DFT results

Within r2SCAN+rVV10 shifted to the HSE06 gap, MnTe (manganese telluride) (F4̄3m) is found to have a lowest photon energy with direct absorption coefficient α_dir ≥ 10 μm⁻¹ of 3.29 eV, an optical absorption coefficient for vertical transitions at a wavelength of 589 nm of 0.00 per μm and a photovoltaic efficiency limit of a 0.5 μm film from direct optical transitions of 3.6 %.
Within HSE06 hybrid DFT, Mg₃MoO₆ (R3) is found to have a calculated minimum direct band gap of 4.16 eV, a D_calc of 4.21 g/cm^3 and an energy above the convex hull of competing phases of 64 meV/atom.
Within DFT (PBEsol), a (110)-oriented FeRh₂In surface (Fm3̄m) (d_slab = 8.7 Å) is found to have a net magnetic moment μ of 1.1 μB/atom.
Pu₂C₂Cl (C2/c) was studied in r2SCAN meta-GGA, where its ΔE_f equals -1.0 eV per atom.
Within vdW-DF2, K₂TlBr₃ (Immm) is found to have a calculated direct band gap of 3.633 eV.
Within vdW-DF-cx, BeGe3N3F5 (P-31m) is found to have a ΔE_f of -1.6 eV per atom.
M-gadolinium niobate was studied in r2SCAN meta-GGA, where its Gd root mean square displacement (1D RMSD) at 298 K equals 0.066 Å, its Nb root mean square displacement (1D RMSD) at 298 K equals 0.064 Å and its O root mean square displacement (1D RMSD) at 298 K equals 0.085 Å.
Within r2SCAN+U, Ce2SCl4 (C2/c) is found to have a hole effective mass at 2 degrees from the direction perpendicular to the ab plane of 29 m0.
Cr4O(PO4)2 (P21/c) was studied in r2SCAN+U, where its m*_DOS (electrons) equals 18 m0, its effective density of states for electrons at T = 300 K equals 1.8e+21 cm^-3, its energy of the next same-spin conduction band above the lowest conduction band equals 0.00 eV, its effective mass of a hole (m*_h) equals 44 m0, its valence-band density-of-states effective mass equals 14 m0 and its effective valence band density of states (300 K) equals 1.3e+21 cm^-3.
Within r2SCAN+rVV10 shifted to the HSE06 gap, dimorphite (tetraarsenic trisulfide) is found to have a calculated absorption onset energy minus bandgap of 0.37 eV, a lowest photon energy with direct absorption coefficient α_dir ≥ 10 μm⁻¹ of 3.41 eV, an optical absorption coefficient for vertical transitions at a wavelength of 589 nm of 0.00 per μm and a photovoltaic efficiency limit of a 0.5 μm film from direct optical transitions of 3.4 %.
YOF (P4/nmm) was studied in DFT (PBEsol), where its atomic volume equals 11 A^3/atom. As measured, YOF (R-3m) has a volume of 13.10 Å³/atom (diffraction).
Within DFT (PBEsol), ScAgCuSn (F4̄3m) is found to have a ΔE_f of -0.3 eV per atom.
the InP (111)A [F4̄3m]/AlSb (111)B [F4̄3m] heterojunction, lattice match 3 was studied in r2SCAN+rVV10 (remark: not checked against measurements), where its VBO (InP − AlSb) equals -0.60 eV and its CBO (InP − AlSb) equals -0.81 eV.
Within r2SCAN+rVV10, Cs₂Y₂ZrSe₆ (C2/m) is found to have a single-crystal elastic constant C46 of 6.5 GPa.
Dy6ReO12 (P21/c) (temperature: 300) was studied in r2SCAN meta-GGA, where its fractional four-phonon contribution to the inverse lifetime of heat-carrying phonons at 300 K from Boltzmann transport theory at the r2SCAN level equals 22.3 % and its phonon MFP at 50% of cumulative κ_L at 300 K from the Boltzmann transport equation with r2SCAN equals 10.0 nm.
Within r2SCAN+SOC, holes in the valence band of Ba₃SiO₅ (tribarium silicate) (I4/mcm) is found to have a Seebeck coefficient α for a doping density of 1e+18/cm³ at 600 K of 798 μV K⁻¹, a Seebeck coefficient α for a doping density of 1e+19/cm³ at 600 K of 600 μV K⁻¹, a Seebeck coefficient α for a doping density of 1e+20/cm³ at 600 K of 402 μV K⁻¹ and a Seebeck coefficient α for a doping density of 1e+21/cm³ at 600 K of 205 μV K⁻¹.
HfVSi (P4/nmm) was studied in r2SCAN meta-GGA, where its net magnetic moment μ equals 0.0 μB/atom.
Within r2SCAN meta-GGA, RaSi (Cmcm) is found to have a D_calc of 6.20 g/cm^3, an energy above the convex hull of competing phases of 4 meV/atom, a cohesive energy (E_coh) of 3.41 eV per atom and a density of states at the Fermi level of 0.26 per eV per atom.
Within r2SCAN+rVV10, Au2InGaSe4 (I-4) is found to have an atomic volume of 26 A^3/atom.
Within HSE06 hybrid DFT, Ca₆HfO₈ (Fm3̄m) is found to have a lattice contribution to the a-axis thermal conductivity at 300 K (HSE06 + BTE) of 6.86 W/mK, a b-axis lattice thermal conductivity at 300 K (HSE06, phonon BTE) of 6.86 W/mK, a HSE06 lattice thermal conductivity κ_lat in the c direction at 300 K from the phonon Boltzmann equation of 6.86 W/mK, a phonon MFP at 50% of cumulative κ_L at 300 K from the HSE06 Boltzmann transport equation of 47.9 nm, a directionally averaged lattice thermal conductivity κ_L of the isotopically pure crystal at 300 K from the HSE06 phonon BTE of 6.94 W/mK and a fraction of the scattering of heat-carrying phonons arising from four-phonon (4ph) processes in an HSE06 Boltzmann transport calculation at 300 K of 4.3 %.
YTaCo (P4/nmm) was studied in r2SCAN meta-GGA, where its ΔE_f equals -0.1 eV per atom.
Mn₂Co₅SiB₂ (P4/mbm) was studied in r2SCAN meta-GGA, where its first-stage gravimetric S uptake capacity equals 7.1 %.
Within BEEF-vdW, Ti2CN (P63/mmc) is found to have an atomic volume of 10 A^3/atom.
Within r2SCAN+SOC, electrons in CaGeO3 (C2/c) is found to have a Seebeck coefficient α for a doping density of 1e+18/cm³ at 900 K of -534 μV K⁻¹, a Seebeck coefficient α for a doping density of 1e+19/cm³ at 900 K of -337 μV K⁻¹ and a Seebeck coefficient α for a doping density of 1e+20/cm³ at 900 K of -156 μV K⁻¹.
Within r2SCAN+rVV10, Rb₂LiLaCl₆ (Fm3̄m) is found to have a convex hull distance ΔE_hull of 63 meV/atom, a cohesive energy (E_coh) of 4.00 eV per atom and a D_calc of 3.03 g/cm^3.
Within DFT (PBEsol), a neutral Hf-on-V antisite in Hf2VN3 (P-3m1) (24-atom cell) (remark: doubtful) is found to have a N(E) within ~0.4 eV of E_F of 0.420 states/eV per atom.
AlGaN₂ (P3m1) (superlattice period 3 + 3) was studied in r2SCAN meta-GGA, where its K_0 equals 204 GPa.
Within r2SCAN+rVV10, BaPdS₂ (Cmcm) (300 K) is found to have a phonon frequency at 50% of cumulative κ_lat (grain size 100 nm) of 68 cm⁻¹ and a phonon frequency at 90% of cumulative κ_lat (grain size 100 nm) of 165 cm⁻¹.
Within LDA+U, Pu₂SOCl₂ (P4̄m2) is found to have a net magnetic moment μ of 1.7 μB/atom.
Within DD-RSH-CAM, P_O in AlVO₄ (aluminum vanadate) (F4̄3m) (1-in-16 replacement) (remark: doubtful) is found to have a calculated max. energy gap near E_F of 4.728 eV.
KTcAs (P4/nmm) was studied in r2SCAN meta-GGA, where its D_calc equals 4.03 g/cm^3, its energy above the convex hull of competing phases equals 60 meV/atom, its cohesive energy (E_coh) equals 3.67 eV per atom and its density of states at the Fermi level equals 0.55 per eV per atom.
Within r2SCAN meta-GGA, La₂Rh₉B₆ (P6/mmm) is found to have an occupation n_5d per La atom of 1.8, a La 5d-band center vs. E_F (occupied states) of -3.27 eV, an occupation n_4f per La atom of 0.2, a La 4f-band center vs. E_F (occupied states) of -2.40 eV, an occupation n_4d per Rh atom of 8.2 and a Rh 4d-band center vs. E_F (occupied states) of -3.33 eV.